Computed values

post-perovskite MgGeO3; DFT (r2SCAN); static dielectric constant 20.5; vs expt.: MgGeO3 (Pbca): static permittivity = 6.8 (polycrystal, microwave dielectric measurement)